Computed values

Within DFT-PBEsol, zinc-blende AsGa is found to have a unit cell dimension a of 5.663 angstrom, a mass per unit volume of 5.290 g/cc and an avg. NN distance rNN of 2.452 angstrom. In the lab, it shows a = 5.65 Å (zincblende, 298 K) and a density of 5.32 g/cm³ (semi-insulating).
Within DFT-PBEsol, ordered Sc0.25Ga0.25Al0.5N (P-42m) is found to have a unit cell dimension a of 4.510 angstrom, a lattice constant c of 4.564 angstrom, a mass per unit volume of 4.018 g/cc, an avg. NN distance rNN of 1.938 angstrom, a smallest first-neighbour distance of aluminum of 1.913 angstrom and a distance from aluminum to the furthest atom in its first coordination sphere of 1.913 angstrom.
rock-salt ScSe (Fm-3m) was studied in DFT-PBEsol, where its unit cell dimension a equals 5.393 angstrom, its mass per unit volume equals 5.249 g/cc, its avg. NN distance rNN equals 2.696 angstrom and its mean interatomic distance between selenium and its 6 nearest neighbouring atoms equals 2.696 angstrom. As measured, it has a = 5.398 Å (NaCl type, 298 K).
Within DFT-PBEsol, zinc-blende InSb (F-43m) (at 8 GPa) is found to have a unit cell dimension a of 6.233 angstrom, a mass per unit volume of 6.489 g/cc, an avg. NN distance rNN of 2.699 angstrom, a smallest first-neighbour distance of antimony of 2.699 angstrom, a distance from antimony to the furthest atom in its first coordination sphere of 2.699 angstrom and a relative change in volume ΔV/V0 of -12.70 %. Experiment gives InSb (F-43m) at ambient pressure a density of 5.789 g/cm³ (single crystal, 293 K). Experiment gives InSb (zincblende, F-43m) at ambient pressure a = 6.479 Å.
Within DFT-PBEsol, cubic ReO3 (Pm-3m) (-2% biaxial strain in the (111) plane) is found to have a unit cell dimension a of 3.728 angstrom, a mass per unit volume of 7.516 g/cc, an avg. NN distance rNN of 1.864 angstrom, a smallest first-neighbour distance of rhenium of 1.864 angstrom, a distance from rhenium to the furthest atom in its first coordination sphere of 1.864 angstrom and an εzz (z normal to the (111) plane) of 2.425 %. When unstrained ReO3 (Pm-3m) is measured, the density is 7.43 g/cm³. When unstrained ReO3 (simple cubic, Pm-3m) is measured, a = 3.734 Å.
Within DFT-PBEsol, B2 AlIr is found to have a unit cell dimension a of 2.989 angstrom, a mass per unit volume of 13.62 g/cc and an avg. NN distance rNN of 2.589 angstrom. Experimentally, it has a = 2.977 Å (B2) and a density of 13.709 g/cm³ (X-ray).
Within DFT-PBEsol, ordered Ga0.5Al0.5Sb (P3m1) is found to have a unit cell dimension a of 4.330 angstrom and a lattice constant c of 7.129 angstrom.
Within DFT-PBEsol, B2 BeNi is found to have a unit cell dimension a of 2.584 angstrom, a mass per unit volume of 6.519 g/cc and an avg. NN distance rNN of 2.237 angstrom. Measurements on it find a = 2.6 Å (CsCl type) and a density of 6.25 g/cm³ (B2).
Within DFT-PBEsol, Hf2N4NbTi (Cmmm) (-0.5% biaxial strain in the (001) plane) is found to have a unit cell dimension a of 6.219 angstrom, a unit-cell edge length b of 8.758 angstrom, a lattice constant c of 3.112 angstrom, a mass per unit volume of 10.85 g/cc, an avg. NN distance rNN of 2.170 angstrom and a smallest first-neighbour distance of nitrogen of 2.140 angstrom.
Within DFT-PBEsol, CLi2N2 (I4/mmm) (at 3 GPa) is found to have a unit cell dimension a of 3.557 angstrom, a lattice constant c of 8.683 angstrom, a mass per unit volume of 1.629 g/cc, an avg. NN distance rNN of 1.543 angstrom, a smallest first-neighbour distance of nitrogen of 1.231 angstrom and a distance from nitrogen to the furthest atom in its first coordination sphere of 1.231 angstrom. Measurements on CLi2N2 (I4/mmm) at ambient pressure find a = 3.687, c = 8.668 Å (diffraction). Measurements on CLi2N2 (tetragonal, I4/mmm) at ambient pressure find a density of 1.51 g/cm³.
Within DFT-PBEsol, CHfN2Ti2 (I4/mmm) is found to have a unit cell dimension a of 3.101 angstrom, a lattice constant c of 12.92 angstrom, a mass per unit volume of 8.399 g/cc and an avg. NN distance rNN of 2.110 angstrom.
IPb2Sb (P3m1) was studied in DFT-PBEsol, where its unit cell dimension a equals 4.563 angstrom, its lattice constant c equals 8.765 angstrom, its mass per unit volume equals 6.967 g/cc and its avg. NN distance rNN equals 3.136 angstrom.
Al2As3Ga (Imm2) was studied in DFT-PBEsol, where its unit cell dimension a equals 4.016 angstrom, its unit-cell edge length b equals 12.04 angstrom, its lattice constant c equals 5.673 angstrom, its mass per unit volume equals 4.218 g/cc and its avg. NN distance rNN equals 2.456 angstrom.
Within DFT-PBEsol, AsLaP2 (C2/m) (+1.5% biaxial strain in the (010) plane) is found to have a unit cell dimension a of 9.217 angstrom, a unit-cell edge length b of 7.201 angstrom, a lattice constant c of 5.465 angstrom, a mass per unit volume of 5.463 g/cc, an avg. NN distance rNN of 2.504 angstrom and a smallest first-neighbour distance of phosphorus of 2.292 angstrom.
NiAs-type ILa was studied in DFT-r2SCAN, where its unit cell dimension a equals 3.975 angstrom, its lattice constant c equals 9.775 angstrom, its mass per unit volume equals 6.599 g/cc and its avg. NN distance rNN equals 3.353 angstrom. As measured, it has a = 3.929, c = 9.712 Å (diffraction).
Cu substituting for Co (6-fold site) in Co2PdNiGe4 (Pm) (12.5% Cu) was studied in DFT-PBEsol, where its unit cell dimension a equals 5.454 angstrom, its unit-cell edge length b equals 3.351 angstrom, its lattice constant c equals 5.974 angstrom, its mean dopant–neighbour distance over the 6 closest atoms equals 2.443 angstrom and its change in average atomic volume equals 0.580 %.
Within DFT-PBEsol, BiLi2NbO6 (R3) (-1.5% biaxial strain in the (0001) plane) is found to have a unit cell dimension a of 5.265 angstrom, a lattice constant c of 14.38 angstrom, a mass per unit volume of 5.942 g/cc, an avg. NN distance rNN of 2.002 angstrom, a smallest first-neighbour distance of bismuth of 2.057 angstrom and a distance from bismuth to the furthest atom in its first coordination sphere of 2.198 angstrom.
Within DFT-PBEsol, L12 Pt3Sn (at 3 GPa) is found to have a unit cell dimension a of 3.990 angstrom, a mass per unit volume of 18.41 g/cc, an avg. NN distance rNN of 2.821 angstrom, a smallest first-neighbour distance of tin of 2.821 angstrom, a distance from tin to the furthest atom in its first coordination sphere of 2.821 angstrom and a relative change in volume ΔV/V0 of -1.249 %. Experimentally, Pt3Sn (cP4, Pm-3m) at ambient pressure has a = 3.99 Å.
Within DFT-r2SCAN, Pd substituting for Cu in CuAgGa2Se4 (I-4) (1 in 4) is found to have a unit cell dimension a of 5.854 angstrom, a lattice constant c of 10.99 angstrom, a mean dopant–neighbour distance over the 4 closest atoms of 2.511 angstrom and a change in average atomic volume of 0.891 %.
In2GaAlAs4 (R3m) was studied in DFT-PBEsol, where its unit cell dimension a equals 4.161 angstrom and its lattice constant c equals 40.80 angstrom.
Within DFT-PBE, Cu5NiSn2 (Pmm2) is found to have a unit cell dimension a of 4.338 angstrom, a unit-cell edge length b of 5.412 angstrom and a lattice constant c of 4.862 angstrom.
Within DFT-PBEsol, Al2InN3 (P3m1) is found to have a unit cell dimension a of 3.229 angstrom, a lattice constant c of 8.018 angstrom, a mass per unit volume of 4.835 g/cc and an avg. NN distance rNN of 1.922 angstrom.
Within DFT-PBEsol, fluorite-type F2Pb (at 10 GPa) is found to have a unit cell dimension a of 5.694 angstrom, a mass per unit volume of 8.820 g/cc, an avg. NN distance rNN of 2.466 angstrom, a smallest first-neighbour distance of fluorine of 2.466 angstrom, a distance from fluorine to the furthest atom in its first coordination sphere of 2.466 angstrom and a relative change in volume ΔV/V0 of -9.720 %. Experimentally, F2Pb (Fm-3m) at ambient pressure has a = 5.939 Å (powder XRD). Experimentally, F2Pb (cubic, fluorite type (C1), Fm-3m) at ambient pressure has a density of 7658 kg/m³.
Nb replacing Ta (Nb_Ta) in MoTa (Cmmm) (1 in 16) was studied in DFT-PBEsol, where its unit cell dimension a equals 3.199 angstrom, its unit-cell edge length b equals 4.608 angstrom, its lattice constant c equals 4.438 angstrom, its mean dopant–neighbour distance over the 8 closest atoms equals 2.766 angstrom and its change in average atomic volume equals -0.026 %.